First-principles data

Ti3Co4Cu in R-3m; rMS-RPBEl; calculated band-gap energy: 0.00 eV
tetragonal ordered Rb0.2K0.8I0.8Br0.2 in I4/m; r2SCAN+rVV10; average atomic basin volume of rubidium from Bader analysis: 29.7 Å³; average atomic basin volume of potassium from Bader analysis: 23.0 Å³; average atomic basin volume of iodine from Bader analysis: 62.4 Å³; average atomic basin volume of bromine from Bader analysis: 51.6 Å³
rhombohedral Mo3N2 in R-3m, spin-orbit: if heavy; r2SCAN; ρ_ph(300 K) along the best-conducting direction (r2SCAN, SOC-corrected where applicable): 30.05 μΩ·cm; ρ_max/ρ_min over directions (r2SCAN, SOC-corrected where applicable): 1.45; r2SCAN Ziman electron-phonon resistivity at 77 K, SOC-corrected where applicable: 4.98 μΩ·cm; d ln ρ_e-ph/dT at T = 300 K (r2SCAN, SOC-corrected where applicable): 0.385 % per K; Drude relaxation time at 300 K (r2SCAN, with any spin-orbit correction): 4.4 fs; r²SCAN intraband plasma frequency with spin-orbit coupling correction, if any: 5.75 eV
CuAu-I In0.5Al0.5As, As antisite on the In site; r2SCAN+rVV10 with HSE06 band edges (remark: further charges may be stable); emission linewidth at 300 K for electron capture by the +1 charge state: 0.24 eV
rhombohedral Sr2AsCl in R-3m, +1% biaxial strain parallel to (0001); r2SCAN; calculated min. direct gap: 1.766 eV
LuNi0.75Cr0.25O3 in P21/c, configurationally random alloy; r2SCAN+U; ΔH_f: -2.66 eV/atom
rhombohedral Bi2Se2S in R-3m; HSE06 + SOC; Seebeck coefficient S_a of the undoped material at 300 K: -114 μV/K; Seebeck coefficient S_a of the undoped material at 600 K: -94 μV/K; Seebeck coefficient S_a of the undoped material at 900 K: -82 μV/K; c-axis Seebeck coefficient α_c (undoped, T = 300 K): 13 μV/K; c-axis Seebeck coefficient α_c (undoped, T = 600 K): 39 μV/K; c-axis Seebeck coefficient α_c (undoped, T = 900 K): 110 μV/K
C28H28CuN14 in P-1; r2SCAN+rVV10; electron effective mass for density of states calculations: 11 m_0; electron effective density of states (Nc) at 300 K: 9.2e+20 cm^-3; energy separation to the next conduction band of the same spin: 1.39 eV; energy separation to the opposite-spin conduction band minimum: 1.41 eV; m_h*: 12 m_0; m*_DOS,h: 7.8 m_0
HfOSe in P213, holes; r2SCAN + SOC; thermoelectric power at 900 K and a carrier density of 1e+18 cm⁻³: 674 μV/K; thermoelectric power at 900 K and a carrier density of 1e+19 cm⁻³: 476 μV/K; thermoelectric power at 900 K and a carrier density of 1e+20 cm⁻³: 282 μV/K; thermoelectric power at 900 K and a carrier density of 1e+21 cm⁻³: 117 μV/K
GaP on Si(001) with B incorporated on Si sites at the interface, 0.84×10¹⁴ atoms/cm²; r2SCAN; E(impurity at interface) − E(impurity in bulk Si): -0.25 eV
orthorhombic Ca2BiO2(AsO4) in Cmc21; a hybrid's calculation of manganese's light (HSE06 ΔSCF on r2SCAN+U's structure, scaled to measurement); luminescence energy of divalent manganese: 1.948 eV
hexagonal BaGa4O7 in P63/m; r2SCAN; electron effective mass for density of states calculations: 0.32 m_0; electron effective density of states (Nc) at 300 K: 4.5e+18 cm^-3; gap to the next-higher conduction band: 0.97 eV; m_h*: 2.6 m_0; m*_DOS,h: 9.7 m_0; effective valence band density of states (300 K): 7.6e+20 cm^-3
tetragonal LuCo2Si2 in P4/nmm; r2SCAN; ρ: 8.35 g/cm^3; E_compound − E_competing phases: 80 meV/atom; E_coh: 5.30 eV/atom; DOS at E_F: 0.69 per eV per atom
triclinic Ba3Nb2O2(PO4)4 in P-1, F replacing O, Wyck. 2i, x/a = 0.23, y/b = 0.57, z/c = 0.6; r2SCAN with HSE06 band edges; photoluminescence linewidth at 300 K for recombination of a valence-band hole with the defect in charge state 0: 0.79 eV
Ba3ZrTi2O9 in Amm2, -1% biaxial strain in the (001) plane; LAK; conduction-band effective mass: 0.71 m_0
tetragonal Sc4In2GaN7 in I4mm; PBEsol; atomic volume: 11.4 Å³ per atom